First-principles data

crystal, symmetry, case, method, remark, result, measured
wurtzite BeO, P63mc, B on Be's site, PBE0, B_Be(-4) can rearrange into a lower defect; B_Be(-4) may not be converged, transition level above valence band (-3/-4) 9.09 eV, -
Ba2HfS4 (001) on Sc2O3 (100), -, -, r²SCAN+rVV10, -, work of separation 1.08 J/m²; shortest distance across 2.55 Å; interface dipole 0.51 eV, -
monoclinic AlBBaO4, "Cm, no. 8", -, r²SCAN, -, hole mass (along b) 1.1 m_e; hole mass (at 13° from a) 2.0 m_e; hole mass (at 13° from the normal to the ab plane) 13 m_e, -
Au2Bi2InSb, -, "film with its surfaces parallel to the (11-20) planes, about 9 Å thick (on the ordered crystal's own axes), with Sn for the outermost In", GGA-PBEsol, -, density of states within about 0.2 eV of the Fermi level 0.464 states/eV per atom, -
Ti4GeN3, P63/mmc, -, r²SCAN, -, computed band gap 0.00 eV, -
YZrSb2, R-3m, -, r²SCAN+rVV10, -, field gradient Vzz (Sb) -0.96 ×10²¹ V/m²; field gradient's asymmetry (Sb) 0.00; quadrupole coupling size (Sb) 12.6 MHz; highest NQR line (Sb) 3.78 MHz, -
trigonal barium strontium silver phosphide BaSrAg2P2, "P-3m1, no. 164", holes, r²SCAN with spin–orbit coupling, "The undoped crystal's own electrons and holes change the coefficient by 10 μV/K or more up to 10¹⁹ per cm³ at 600 K and up to 10¹⁹ at 900 K, and the second set's often at heavier doping and lower temperature too. Those values hang on the gap, and on giving electrons and holes the same relaxation time. r2SCAN usually makes a gap too narrow. HSE06 gives these bands a gap of 0.72 eV", Seebeck coefficient at 900 K (doping 1e+18 per cm³) 141 μV/K; Seebeck coefficient at 900 K (doping 1e+19 per cm³) 196 μV/K; Seebeck coefficient at 900 K (doping 1e+20 per cm³) 156 μV/K, -
monoclinic zirconium tantalum platinum germanide ZrTa3Pt2Ge4, "Cm, no. 8", "+1% uniaxial strain along [001], other dimensions held", HSE12+SOC, -, density of states within about 0.2 eV of the Fermi level 0.265 states/eV per atom, -
monoclinic manganese chromium tin oxide Mn3Cr3Sn2O16, "Cm, no. 8", -, r²SCAN+U, -, mean electron effective mass 14.00 electron masses, -
tetragonal gallium chromium tantalum oxide GaCrTaO6, "P42nm, no. 102", -, r²SCAN+U, -, net magnetic moment 0.22 μB per atom, -
BaSr2Te3, P-3m1, at 600 K, r²SCAN+rVV10, -, lattice thermal conductivity 3.1 W/(m K); isotopically pure lattice thermal conductivity 3.1 W/(m K); lattice thermal conductivity in 100 nm grains 2.5 W/(m K); lattice thermal diffusivity 2.9 mm²/s; isochoric heat capacity 1.06 MJ/(m³ K); heat capacity weighted anharmonic linewidth percent of frequency 2.3, -
monoclinic HLiTe, "P21/m, no. 11", -, r²SCAN, doubtful: it relaxed to a cell whose proportions differ from the given one's by over 8%, lowest optical phonon at the zone centre (negative if imaginary) -238.2 cm⁻¹, -
LiBa4YIr2O12, R-3m, -, r²SCAN, -, energy to give off O2 3.75 eV per molecule; mass that the first step gives off as O2 2.4 %, -
TlHg5Cl11, C2/m, -, r²SCAN+rVV10, -, energy above hull 0.0 meV/atom; cohesive energy 2.10 eV/atom; density 5.85 g/cm³; formation energy with spin-orbit coupling -0.884 eV/atom, -
orthorhombic C2SiTa4, "Cmcm, no. 63", -, r²SCAN, -, states at Fermi level with spin-orbit coupling 0.30 per eV per atom; cohesive energy with spin-orbit coupling 7.77 eV/atom, -
tetragonal lanthanum tin antimonide La8SnSb5, "I-4, no. 82", -, r²SCAN+rVV10, -, mean Bader basin volume (La) 25.7 Å³; mean Bader basin volume (Sn) 41.9 Å³; mean Bader basin volume (Sb) 41.6 Å³, -
orthorhombic PS4Tl3, "Pnma, no. 62", -, r²SCAN+rVV10, -, vibrational free energy (50 K) 30 meV/atom; vibrational free energy (100 K) 22 meV/atom; vibrational free energy (200 K) -6 meV/atom; vibrational free energy (298 K) -45 meV/atom; vibrational free energy (600 K) -205 meV/atom; vibrational free energy (1000 K) -476 meV/atom, -
tetragonal NbO4Y, -, at 6 GPa, r²SCAN, -, volume 11.9 Å³ per atom, NbO4Y (C2/c) at ambient pressure: volume 12.36 Å³/atom (diffraction)
monoclinic yttrium lutetium tantalum oxide Y3Lu3Ta2O14, "C2, no. 5", -, DFT-LDA, -, computed smallest direct gap 3.550 eV, -
C15H10BrNO2, Cc, -, r²SCAN+rVV10 shifted to the HSE06 gap, -, onset of direct absorption at 1 per μm 3.84 eV; computed onset above band gap 0.03 eV; onset of direct absorption at 10 per μm 3.89 eV; direct absorption at 589 nm 0.00 per μm; efficiency of an ideal solar cell 0.5 μm thick by direct absorption 0.2 %, -
trigonal CoNi8Cu6 intermetallic, "P-3m1, no. 164", -, r²SCAN, -, bulk modulus 195 GPa, -
Cd2Zn2S3Te, Pm, "neutral Cd vacancy (next to 4 S), 32-atom cell, from the pure elements", r²SCAN, -, formation energy 3.78 eV, -
amorphous In15Se77Te8, -, -, r²SCAN+rVV10, a learned potential made the glass, harmonic heat capacity (100 K) 0.212 J/(g K); harmonic heat capacity (150 K) 0.245 J/(g K); harmonic heat capacity (200 K) 0.260 J/(g K); harmonic heat capacity (250 K) 0.267 J/(g K); harmonic heat capacity (300 K) 0.272 J/(g K); harmonic heat capacity (400 K) 0.276 J/(g K), -
rhombohedral B2Ba3O6, "R-3c, no. 167", -, r²SCAN, -, energy above hull 7 meV/atom; cohesive energy 6.25 eV/atom; density 4.98 g/cm³, -
orthorhombic zinc chromium tin sulfide ZnCrSnS4, "Imma, no. 74", -, r²SCAN, -, log moment slope with log volume 0.95; hydrostatic bulk modulus 75.4 GPa, -
cubic LiNbIrGa intermetallic, "F-43m, no. 216", -, vdW-DF3-opt1, -, computed band gap 0.34 eV, -
Ti5Si3 (0001) on CdF2 (111), -, -, r²SCAN+rVV10, this method failed a lab check: work of separation, work of separation 2.00 J/m², -
TiIr2, C2/m, (11-2) surface, r²SCAN, -, work function 4.85 eV, -
orthorhombic F2STl4, "Cmcm, no. 63", -, r²SCAN+rVV10, -, "electrons per atom (filled shells, F 2p) 5.6; band centre from the valence band top (filled shells, F 2p) -4.47 eV", -
NaGdMgWO6, P21, -, r²SCAN, -, highest phonon frequency 897 cm-1; highest longitudinal phonon frequency at gamma 894 cm-1; mean phonon frequency 352 cm-1; Debye temperature of the mean phonon frequency 676 K; widest phonon gap 18 cm-1; zero point energy 65.6 meV/atom, -
hexagonal La (0001) on cubic ZrO2 (111), -, -, r²SCAN+rVV10, -, shortest distance across 2.75 Å; interface dipole -0.08 eV, -
orthorhombic FeRh14Cu intermetallic, "Amm2, no. 38", -, r²SCAN, -, volume 13.6 Å³ per atom, -